Calculated properties

Q: What does HISS give for the (111) surface of Co8N [Fm-3m] (16.4 Å film) (remark: doubtful: the run may have ended in a false, metastable or unconverged electronic or spin state)?
A: The net magnetization is 1.61 μB/atom.

Task: estimate the r2SCAN result for Ca2C3 [Fdd2, #43].
Answer: average Ca Bader charge 1.43 e and average C Bader charge -0.96 e

Q: What does r²SCAN+rVV10 give for Ca3Ga2Cl8 [C2/m]?
A: The average volume per atom is 29.6 Å^3/atom.

Q: What does r2SCAN give for ZrVRu [Imma, #74]?
A: The zz component of the Zr electric-field-gradient tensor in its principal axis system is 3.25 ×10²¹ V/m², the asymmetry parameter of the electric field gradient at Zr is 0.36, the abs(C_Q) for Zr is 13.8 MHz, the Zr NQR frequency ν_NQR (highest line) is 4.06 MHz, the zz component of the V electric-field-gradient tensor in its principal axis system is 1.69 ×10²¹ V/m² and the asymmetry parameter of the electric field gradient at V is 0.42.

Task: estimate the r²SCAN+U result for CuInVO5 [P21/c, #14].
Answer: formation enthalpy -1.86 eV atom⁻¹

Task: estimate the HSE06 result for the Li interstitial (Li_{i}) in Ca3N2 [R-3c, #167].
Answer: trap level E_t − E_v (+1/0) 1.70 eV and trap depth E_c − E_t (+1/0) 0.02 eV

Task: estimate the r2SCAN result for Y2Pt6GaB [R-3m, #166].
Answer: plasma frequency 2.96 eV, v_F,rms 5.65 ×10⁵ m/s, figure of merit ρ_0λ 33.6 ×10⁻¹⁶ Ω m², lowest plasma frequency ω_p 2.77 eV, maximum Drude plasma frequency 3.31 eV and ρλ product along the best axis 28.7 ×10⁻¹⁶ Ω m²

Q: What does r2SCAN give for Ba3SnSb2O9 [P-3m1, #164]?
A: The real part of the dielectric function at 633 nm is 0.53 and the ε″(633 nm) is 1.5.

Task: estimate the MACE-MPA-0 (machine-learned potential) result for WCu7 [I4/mmm] (remark: without LO-TO splitting).
Answer: highest-frequency Γ mode without LO–TO splitting 225 cm⁻¹

Task: estimate the r²SCAN+rVV10 result for F-43m GaN(100) on Imma SiB3(100).
Answer: ideal work of separation 4.90 J m⁻², shortest nearest-neighbour distance across the interface 1.44 Å and interface dipole Δ 1.94 eV

Task: estimate the r2SCAN result for ordered In0.5Al0.5As0.5Sb0.5 [Pmm2, #25] (-2.4% isotropic strain within the (100) plane).
Answer: lattice constant a 4.377 Å, length of lattice vector b 4.248 Å, unit cell dimension c 5.988 Å, density 5.048 g cm⁻³, ⟨d_NN⟩ 2.566 Å and shortest bond length from As to its first coordination sphere 2.510 Å

Q: What does r2SCAN give for Ca2PdPt4Sn3 [P-4m2, #115]?
A: The average volume per atom is 20.8 Å^3/atom.

Q: What does r2SCAN give for Sr2MgAg [P4/mmm, #123]?
A: The plasma frequency is 4.67 eV, the v_F,rms is 5.72 ×10⁵ m/s, the figure of merit ρ_0λ is 14.8 ×10⁻¹⁶ Ω m², the lowest plasma frequency ω_p is 4.53 eV, the maximum Drude plasma frequency is 4.74 eV and the ρλ product along the best axis is 14.2 ×10⁻¹⁶ Ω m².

Q: What does PET-OMAD-S (machine-learned potential) give for Ba2CuZnAl2 [P-6m2, #187]?
A: The softest optical mode frequency at q = 0 (negative if unstable) is 53.88 cm⁻¹.

Task: estimate the r²SCAN+rVV10 result for Ca2CoIr [R3m, #160] (remark: metallic, and in good metals electrons carry most of the heat).
Answer: Pugh ratio (K/G) 2.21, compressional wave velocity 3.55 km/s, transverse acoustic velocity 1.89 km/s, Debye sound velocity v_D 2.11 km/s, Debye temperature (Θ_D) 211 K and κ_min 0.46 W/(m·K)

Q: What does r2SCAN give for ordered CuIn0.5Ga0.5S2 [I-4, #82] (under uniaxial strain of +1.5% in the [110] direction, other dimensions fixed)?
A: The softest optical mode frequency at q = 0 (negative if unstable) is 74.80 cm⁻¹.

Q: What does r2SCAN give for Zn4Ga4Al3 [P-1]?
A: The resistivity–mean free path product along the worst axis is 11.3 ×10⁻¹⁶ Ω m².

Q: What does optB88-vdW+U give for VGeO4 [I41md, #109] (remark: doubtful)?
A: The conduction-band effective mass is 2.72 m_0.

Task: estimate the r2SCAN result for CsOsNbO6 [Imma, #74].
Answer: μ_Os 0.84 μ_B

Q: What does r2SCAN give for CuGaW2O8 [C2/c, #15]?
A: The effective electron mass in the b direction is 1.2 m_0, the m_e* at 7° from a is 2.3 m_0 and the electron effective mass in a direction tilted 7 degrees from the perpendicular to the ab plane is 4.6 m_0.

Task: estimate the r²SCAN+rVV10 with HSE06 band edges result for the H interstitial (H_{i}) in La3CuGeSe7 [P63, #173] (in the growth regime where the defect forms most readily) (remark: further charges may be stable).
Answer: defect formation energy with E_F halfway between the VBM and CBM 1.82 eV

Q: What does r2SCAN give for Zr2TiPt4Sb4 [I-42m, #121]?
A: The averaged LO-phonon energy E_LO is 25 meV.

Q: What does the study of adsorption in HSE06+D4 (starting from r²SCAN's structures) give for the (101) surface of NiSb2 [Pnnm]?
A: The energy of adsorption of hydrogen from D4-corrected HSE06 is 0.30 eV, the energy of adsorption of chlorine from D4-corrected HSE06 is -0.35 eV and the HSE06+D4 adsorption energy difference (H minus Cl) is 0.65 eV.

Q: What does PBEsol give for Cs3FBr2 [P-3m1, #164]?
A: The Hill shear modulus is 5.89 GPa, the Young's modulus (Voigt–Reuss–Hill average) is 15.64 GPa, the C11 is 19.64 GPa, the C12 is 11.54 GPa and the C13 is 12.57 GPa.

When CrB2 (P6/mmm) is measured, the ordered moment is 0.5 μB (for Cr, in a cycloidal order, by neutron scattering, on a very thin sample).
Task: estimate the r2SCAN result for CrB2 [R-3m, #166].
Answer: maximum magnetic moment on an individual atom 1.83 μ_B, μ_0M 0.00 T, magnitude of the spin polarisation of the Fermi-level density of states 0.00 % and E(lowest non-FM order) − E(FM) -38 meV per magnetic atom

Task: estimate the PBEsol result for Ca4Au4Bi3As [Imm2, #44] (remark: without LO-TO splitting).
Answer: highest-frequency Γ mode without LO–TO splitting 208 cm⁻¹

Q: What does r²SCAN+U give for a neutral vacant Cr site (VCr) in α-CrPO4 (8g (0.25, 0.13, 0.25), chromium-rich growth)?
A: The formation energy E_f is 9.23 eV.

Q: What does r²SCAN+U give for Fe2OF3 [Cm]?
A: The net magnetization is 0.00 μB/atom.

Q: What does r2SCAN give for AgAu(CN)4 [P2/c, #13]?
A: The m_e* at 24° from a is 1.3 m_0, the effective electron mass in the b direction is 1.5 m_0 and the effective electron mass at 15° to the [101] direction is 2.4 m_0.

Q: What does r2SCAN give for Mg2Ag9Al4 [P-3m1, #164]?
A: The bare Drude plasma energy is 7.46 eV, the lowest bare plasma energy over all polarisations is 7.22 eV, the lowest volume plasmon energy E_p is 10.42 eV, the −Re(ε)/Im(ε) at a wavelength of 633 nm is 0.36, the solar-weighted absorptance of an optically thick sample is 27 % and the light transmittance τ_v of a 10 nm layer is 22 %.

Q: What does r2SCAN give for Li3GeF7 [Cm]?
A: The conduction-band effective mass is 0.88 m_0.

Q: What does PET-OMat-S (machine-learned potential) give for cubic BAs [F-43m, #216] (under uniaxial strain of +1.6% in the [110] direction, other dimensions fixed)?
A: The E_strain is 3.006 meV/atom and the uniaxial normal stress (compression negative) is 4.351 GPa.